## hexagonal BaBr2 (P-62m)
r2SCAN+rVV10 results
phonon entropy at 50 K: 30.0 J/(mol K)
phonon entropy at 100 K: 68.7 J/(mol K)
phonon entropy at 200 K: 116.7 J/(mol K)
phonon entropy at 298 K: 145.8 J/(mol K)
phonon entropy at 600 K: 197.7 J/(mol K)
phonon entropy at 1000 K: 235.8 J/(mol K)
measured: BaBr2 (Pnma): standard entropy 149 J/(mol K) (298 K)

## Ti₂ZnN MAX phase
PBEsol+DMFT results
electronic specific heat coefficient Cel/T: 5.920 mJ/(mol K²)

## amorphous C₆₆Si₃₄ (ρ = 2.610 g/cm³)
r2SCAN+rVV10 results
remark: a learned potential made the glass
phonon entropy Sph (T = 300 K): 1.164 k_B per atom
ZPE: 120 meV/atom

## Co(0001) surface (P6/mmm, hexagonal), 10.4 Å thin film
PBEsol+DMFT results
electronic specific heat coefficient Cel/T: 17.20 mJ/(mol K²)

## Ba₂YFeO₆ (Fm-3m, cubic)
r2SCAN+U results
Cv(50 K): 38 J/(mol K)
Cv(100 K): 97 J/(mol K)
Cv(200 K): 171 J/(mol K)
Cv(298 K): 205 J/(mol K)
Cv(600 K): 236 J/(mol K)
Cv(1000 K): 245 J/(mol K)

## La₂NiSi₃ (Pmm2, orthorhombic)
PBEsol+DMFT results
electronic specific heat coefficient Cel/T: 7.122 mJ/(mol K²)

## CdI2-type VCl₂ (P-3m1, trigonal)
r2SCAN+U+rVV10 results
phonon entropy at 50 K: 6.9 J/(mol K)
phonon entropy at 100 K: 24.6 J/(mol K)
phonon entropy at 200 K: 60.3 J/(mol K)
phonon entropy at 298 K: 86.4 J/(mol K)
phonon entropy at 600 K: 136.2 J/(mol K)
phonon entropy at 1000 K: 174.0 J/(mol K)
measured: standard entropy 97 J/(mol K) (298 K)

## NiP₂ (Pnnm, orthorhombic)
GGA-PBEsol results
lowest zone-center optical phonon frequency (negative if imaginary): 163.1 cm⁻¹
mean linear expansion coefficient α at 300 K: 7.045 ×10⁻⁶ K⁻¹
mode-averaged Grüneisen parameter at T = 300 K: 1.294
heat capacity at 300 K under constant pressure: 63.39 J/(mol K)
S_298.15: 59.16 J/(mol K)
measured: NiP2 (C2/c): standard entropy 73.3 J/(mol K) (298 K); NiP2 (cubic pyrite type, Pa-3): heat capacity 66.96 J/(mol K) (ceramic, 303.64 K, calorimetry with 4He cooling)

## BaVNiP₂ (I-4m2, tetragonal)
PBEsol+DMFT results
electronic specific heat coefficient Cel/T: 30.610 mJ/(mol K²)

## Hf₄Be₂GeSiTe₂ (Pmm2, orthorhombic), element: Ge
r2SCAN+rVV10, harmonic results
upper bound over lower bound of the lowest forbidden phonon frequency range (DFT-r2SCAN, 1 if there is none): 1.12
vibrational zero-point energy at the r²SCAN level: 45.2 meV/atom
vib. entropy (298 K, r2SCAN): 288 J/(mol K)
average vibrational frequency of Ge (r2SCAN): 219 cm⁻¹
mean force constant of Ge (r2SCAN): 240 N/m
square root of the one-axis MSD of germanium atoms at 0 K calculated with the r²SCAN functional: 0.035 Å

## amorphous HfO₂-TiO₂-Ta₂O₅ (molar ratio 66.3:28.4:5.3)
r2SCAN+rVV10 results
remark: a learned potential made the glass
phonon entropy Sph (T = 300 K): 2.32 k_B per atom
ZPE: 70.4 meV/atom

## HfNi₄Ag (F-43m, cubic)
PBEsol+DMFT results
electronic specific heat coefficient Cel/T: 13.542 mJ/(mol K²)

## RhCo₃ (P-6m2, hexagonal), in the FeCo₃ lattice
PBEsol+DMFT results
electronic specific heat coefficient Cel/T: 42.20 mJ/(mol K²)

## Ru2AlSn (P4/mmm)
GGA-PBEsol results
mean linear expansion coefficient α at 300 K: 9.250 ×10⁻⁶ K⁻¹
mode-averaged Grüneisen parameter at T = 300 K: 2.258
heat capacity at 300 K under constant pressure: 95.28 J/(mol K)
S_298.15: 117.92 J/(mol K)

## Ag₅Au₅Al₂ (C2/m, monoclinic)
r²SCAN results
distance to the convex hull: 36 meV/atom
atomisation energy per atom: 3.37 eV/atom
Fermi-level density of states: 0.27 per eV per atom
bare linear specific-heat coefficient γb: 7.6 mJ/(mol K²)
calculated density: 12.77 g cm⁻³
formation energy per atom including spin-orbit coupling: -0.161 eV/atom

## Cs₄GaAlBi₄ (P2₁/m, monoclinic), element: Cs
r2SCAN, harmonic, at constant volume results
harmonic vibrational heat capacity at 298 K calculated with r2SCAN: 244 J/(mol K)

## Ni₃In₇ (Ni → Au substitution at 1 of 6 Ni sites)
r²SCAN results
volume change relative to the constituent elements: -8.88 %
formation energy (E_form): -0.190 eV/atom
signed distance to the convex hull of competing phases (negative if stable): 0.0089 eV/atom

## BaAuI6 (P-1)
r2SCAN+rVV10 results
distance to the convex hull: 66 meV/atom
atomisation energy per atom: 2.59 eV/atom
Fermi-level density of states: 0.14 per eV per atom
bare linear specific-heat coefficient γb: 2.64 mJ/(mol K²)
calculated density: 5.63 g cm⁻³
formation energy per atom including spin-orbit coupling: -0.738 eV/atom

## LaAu₂Al₄ (Pnma, orthorhombic)
r²SCAN results
distance to the convex hull: 53 meV/atom
atomisation energy per atom: 4.23 eV/atom
Fermi-level density of states: 0.24 per eV per atom
bare linear specific-heat coefficient γb: 3.99 mJ/(mol K²)
calculated density: 7.98 g cm⁻³
formation energy per atom including spin-orbit coupling: -0.667 eV/atom

## CdP₂ (Pna2₁, orthorhombic)
r²SCAN results
lowest zone-center optical phonon frequency (negative if imaginary): 57.61 cm⁻¹
mean linear expansion coefficient α at 300 K: 6.399 ×10⁻⁶ K⁻¹
mode-averaged Grüneisen parameter at T = 300 K: 0.774
heat capacity at 300 K under constant pressure: 65.85 J/(mol K)
S_298.15: 88.14 J/(mol K)
measured: CdP2 (P43212): heat capacity 68.19 J/(mol K) (300 K)

## HgGe₃Si₄As₂ (C2, monoclinic), temperature: 300
self-consistent phonons (a learned potential corrected by r2SCAN+rVV10, on DFT's structure as the potential relaxed it when warm) results
vibrational free energy F_vib at T = 300 K (SCPH, r²SCAN-corrected ML potential): -4.0 meV/atom
vibrational entropy at 300 K from SCPH with an r2SCAN-corrected machine-learning potential: 294 J/(mol K)
temperature above which the structure is dynamically stable by SCPH with a machine-learning potential corrected to r2SCAN: 0.0 K
degree of anharmonicity σ at 300 K from SCPH with a machine-learned potential corrected to r2SCAN, neglecting zero-point vibrations: 0.17

## CaB₂O₄(II) (CaB2O4)
r²SCAN results
Cv(50 K): 9.1 J/(mol K)
Cv(100 K): 32.2 J/(mol K)
Cv(200 K): 70.7 J/(mol K)
Cv(298 K): 98.0 J/(mol K)
Cv(600 K): 142.1 J/(mol K)
Cv(1000 K): 161.0 J/(mol K)
measured: CaB2O4 (Pbcn): heat capacity 104.4 J/(mol K) (300 K)

## La2Rh3ZnGe4 (P-4m2)
r²SCAN results
distance to the convex hull: 45 meV/atom
atomisation energy per atom: 4.94 eV/atom
Fermi-level density of states: 0.54 per eV per atom
bare linear specific-heat coefficient γb: 12.8 mJ/(mol K²)
calculated density: 8.27 g cm⁻³

## La2Ir4Sb3As (P-4m2)
r²SCAN results
distance to the convex hull: 42 meV/atom
atomisation energy per atom: 5.46 eV/atom
Fermi-level density of states: 0.52 per eV per atom
bare linear specific-heat coefficient γb: 12.4 mJ/(mol K²)
calculated density: 11.71 g cm⁻³
formation energy per atom including spin-orbit coupling: -0.759 eV/atom

## YTiAu₄ (P4/mmm, tetragonal)
r²SCAN results
distance to the convex hull: 46 meV/atom
atomisation energy per atom: 4.41 eV/atom
Fermi-level density of states: 0.38 per eV per atom
bare linear specific-heat coefficient γb: 5.40 mJ/(mol K²)
calculated density: 13.6 g cm⁻³
formation energy per atom including spin-orbit coupling: -0.679 eV/atom

## BaCu₂Ga₃ (P6/mmm, hexagonal)
r²SCAN results
distance to the convex hull: 96 meV/atom
atomisation energy per atom: 3.33 eV/atom
Fermi-level density of states: 0.32 per eV per atom
bare linear specific-heat coefficient γb: 4.56 mJ/(mol K²)
calculated density: 6.97 g cm⁻³

## Sc₂Pd₄GaSi (Amm2, orthorhombic)
r²SCAN results
distance to the convex hull: 11 meV/atom
atomisation energy per atom: 4.90 eV/atom
Fermi-level density of states: 0.32 per eV per atom
bare linear specific-heat coefficient γb: 6.08 mJ/(mol K²)
calculated density: 7.88 g cm⁻³

## LaScNi₂Ga₂(10-10) surface (P-3m1, trigonal), 3.7 Å thin film
PBEsol+DMFT results
electronic specific heat coefficient Cel/T: 10.674 mJ/(mol K²)

## NbMn₂Co₃ (Cmmm, orthorhombic)
r²SCAN results
distance to the convex hull: 20 meV/atom
atomisation energy per atom: 4.71 eV/atom
Fermi-level density of states: 0.36 per eV per atom
bare linear specific-heat coefficient γb: 5.10 mJ/(mol K²)
calculated density: 8.22 g cm⁻³

## Nb4O5 (P42/nmc)
r²SCAN results
Cv(50 K): 13.5 J/(mol K)
Cv(100 K): 58.5 J/(mol K)
Cv(200 K): 134.1 J/(mol K)
Cv(298 K): 172.8 J/(mol K)
Cv(600 K): 208.8 J/(mol K)
Cv(1000 K): 218.7 J/(mol K)

## antiperovskite Mn4N (Pm-3m)
r²SCAN results
volume V at T = 300 K: 12.67 Å³ per atom
theoretical density at a temperature of 300 K: 6.13 g cm⁻³
static bulk modulus: 136 GPa
bulk modulus B at 0 K: 132 GPa
bulk modulus B at 300 K: 131 GPa
Cp at 300 K: 109.5 J/(mol K)
measured: volume 11.57 Å³/atom (diffraction), density 6.789 g/cm³ (X-ray density), heat capacity 30.26 cal/(mol K) (293 K)

## Sr₃AlP₃ (Cmce, orthorhombic)
r2SCAN+rVV10 results
Cv(50 K): 49.0 J/(mol K)
Cv(100 K): 102.9 J/(mol K)
Cv(200 K): 147.0 J/(mol K)
Cv(298 K): 160.3 J/(mol K)
Cv(600 K): 170.8 J/(mol K)
Cv(1000 K): 172.9 J/(mol K)